Simulation summary

Within DFT (r2SCAN), Ca3Ga2Ge2 in Immm is found to have an incompressibility of 53 GPa.
Within r2SCAN+rVV10, boron monoselenide in P-3m1 is found to have an incompressibility of 49 GPa.
TaPdZn2 in P4/mmm was studied in DFT (r2SCAN), where its incompressibility equals 165 GPa.
CeNi2Si3 in I4/mmm was studied in DFT (r2SCAN), where its incompressibility equals 142 GPa.
Within DFT (r2SCAN), MgSnP2 in I-42d is found to have an incompressibility of 63 GPa.
MgBe2Te3 in Cc was studied in r2SCAN+rVV10, where its incompressibility equals 52 GPa.
Within DFT (r2SCAN), SrLaSi2 in Amm2 is found to have an incompressibility of 56 GPa.
Within r2SCAN+rVV10, La5Sb4S in Immm is found to have an incompressibility of 61 GPa.
Within PET-OMat-S (machine-learned potential), Cd2Zn2S3Te in R3m is found to have an incompressibility of 51 GPa.
Within r2SCAN+rVV10, C26H20Eu2N4O18 in P-1 is found to have an incompressibility of 22 GPa.
MoW in P4/mmm (3 + 3 superlattice) was studied in EAM (force field), where its incompressibility equals 289 GPa.
Within DFT (PBEsol), Ba2AgIrS4 in Amm2 (superlattice with a 2 + 2 repeat) is found to have an incompressibility of 46 GPa.
Within PET-MAD-S 1.6 (machine-learned potential), Na2ZnGeSe4 in Pc is found to have an incompressibility of 20 GPa.
Within r2SCAN+rVV10, BaVP in P4/nmm is found to have an incompressibility of 34 GPa.
AuV2Te6 in C2/m was studied in r2SCAN+rVV10, where its incompressibility equals 40 GPa.
Within DFT (r2SCAN), Gd2Zr2O7 in Fd-3m is found to have an incompressibility of 177 GPa. Experiment gives Gd2Zr2O7 (Fd-3m) a bulk modulus of 156 GPa (powder).
Within DFT (r2SCAN), Sc2PtZn in P4/mmm is found to have an incompressibility of 116 GPa.
Sr2Bi2S5 in P-3m1 was studied in r2SCAN+rVV10, where its incompressibility equals 40 GPa.
Ba4AgO in Cmcm was studied in DFT (r2SCAN), where its incompressibility equals 12 GPa.
Within DFT (r2SCAN), Au2Be3 in Cmcm is found to have an incompressibility of 149 GPa.
Hf3TeS2H3Br3 in Cm was studied in MACE-MPA-0+D3(BJ) (machine-learned potential), where its incompressibility equals 58 GPa.
HfPdAl in P-62m was studied in DFT (r2SCAN), where its incompressibility equals 155 GPa.
Within DFT (r2SCAN), Fe4Co8Al3Si in R-3m is found to have an incompressibility of 212 GPa.
Within r2SCAN+rVV10, CuMn5Te8 in F-43m is found to have an incompressibility of 54 GPa.
TiRuSi in P-62m was studied in DFT (r2SCAN), where its incompressibility equals 214 GPa.
CsAsO3 in Pna21 was studied in DFT (r2SCAN), where its incompressibility equals 21 GPa.
rubidium calcium carbonate fluoride in P-62m was studied in DFT (r2SCAN), where its incompressibility equals 55 GPa.
Within r2SCAN+rVV10, C12H8O4 in P-1 is found to have an incompressibility of 26 GPa.
Within HSE06+D3(BJ), MoS2 in R-3m is found to have an incompressibility of 66 GPa. Measurements on MoS2 (P63/mmc) find a bulk modulus of 53.4 GPa.
Within DFT (PBEsol), Zr2Ti3Al in R-3m is found to have an incompressibility of 110 GPa.
Within DFT (r2SCAN), CeCuOTe in P21/m is found to have an incompressibility of 72 GPa.
Within DFT (r2SCAN), CaBi6O4(PO4)4 in P-1 is found to have an incompressibility of 69 GPa.